First-principles data

[a hybrid's calculation of manganese's light (HSE06 ΔSCF on r2SCAN+U's structure, scaled to measurement)] Ca2SrO3 [P-3m1]: Mn²⁺ emission energy = 2.163 eV